{"formula": "La3O4Br", "sg": "Cmcm", "case": "at 300 K", "xc": "r2SCAN", "ω at 50% κ_ph accumulation (100 nm grains) [1/cm]": 82, "ω at 90% κ_ph accumulation (100 nm grains) [1/cm]": 230}
{"formula": "B1 magnesium monoxide", "case": "+2.25% uniaxial strain along [111]", "xc": "r2SCAN", "V/N [Å3/atom]": 9.4, "measured": "unstrained MgO (Fm-3m): volume = 9.33 Å³/atom (298 K, diffraction)"}
{"formula": "Ti₂Sn₃", "sg": "Fdd2, no. 43", "xc": "r2SCAN", "V/N [Å3/atom]": 21.4}
{"formula": "AuI₇", "sg": "P-1, no. 2", "xc": "r2SCAN+rVV10", "n(Au 5d) per atom summed over filled states": 9.4, "normalized first moment of the occupied Au 5d projected density of states about the VBM [eV]": -4.41, "n(I 5p) per atom summed over filled states": 5.1, "normalized first moment of the occupied I 5p projected density of states about the VBM [eV]": -2.07}